- YNiTe (P4/nmm): PBE volume 20.7 Å³/atom
- tetragonal dimolybdenum boride: PBE volume 12.2 Å³/atom [observed: volume = 12.15 Å³/atom (diffraction)]
- FePtGe (F-43m): r2SCAN volume 17.0 Å³/atom
- barium monosilicide (Cmcm, No. 63): PBE volume 31.5 Å³/atom [observed: volume = 30.97 Å³/atom (diffraction)]
- potassium aluminium tetrafluoride (P4/mbm, No. 127): r2SCAN+rVV10 volume 12.7 Å³/atom [observed: volume = 13.05 Å³/atom (diffraction)]
- ottemannite (Sn2S3) (Pnma): r2SCAN volume 24.9 Å³/atom [observed: volume = 23.34 Å³/atom (diffraction)]
- ScPb2NbO6 (Amm2): MACE-MPA-0 (machine-learned potential) volume 14.5 Å³/atom
- TiGeO3 (R-3, No. 148): rev-vdW-DF2 volume 14.2 Å³/atom
- Mo (Im-3m): PBE+SOC volume 15.8 Å³/atom [observed: volume = 15.58 Å³/atom (diffraction)]
- AgInSn (R3m): PBEsol volume 22.6 Å³/atom
- Y3Mg3AlSi2 (P-62m, No. 189): r2SCAN volume 22.1 Å³/atom
- L12 TaIr3 (Pm-3m): LDA volume 14.3 Å³/atom [observed: volume = 14.67 Å³/atom (diffraction)]
- TaNb (P4/nmm, No. 129): PBEsol volume 17.6 Å³/atom
- cuprite red copper oxide, P = 8 GPa: PET-OMat-S+D3(BJ) (machine-learned potential) volume 12.0 Å³/atom [observed: Cu2O (Pn-3m) at ambient pressure: volume = 12.96 Å³/atom (diffraction)]
- ZrTi3N4 (Pm-3m, No. 221): PBEsol volume 10.0 Å³/atom
- InB3P4 (P-4m2, No. 115): LDA volume 14.0 Å³/atom
- magnesium hydroxide fluoride (Pnma, No. 62): r2SCAN+rVV10 volume 8.8 Å³/atom [observed: volume = 9.10 Å³/atom (diffraction)]
- zinc-blende ZnSe (F-43m, No. 216), (001) biaxial strain, ε = -0.75%: PBE volume 23.3 Å³/atom [observed: unstrained ZnSe (F-43m): volume = 22.76 Å³/atom (diffraction)]
- RbC3 (P-3m1): r2SCAN volume 20.2 Å³/atom
- TlHg2RhF6 (P-1, No. 2): r2SCAN volume 16.7 Å³/atom
- HfTa8 (I4/mmm, No. 139): r2SCAN volume 18.5 Å³/atom
- MnPd2H (I-4m2, No. 119): r2SCAN volume 12.1 Å³/atom
- ScAu2 (I4/mmm, No. 139): r2SCAN volume 18.3 Å³/atom
- Lu2Ti2O5Se2 (Cmmm, No. 65): r2SCAN volume 17.2 Å³/atom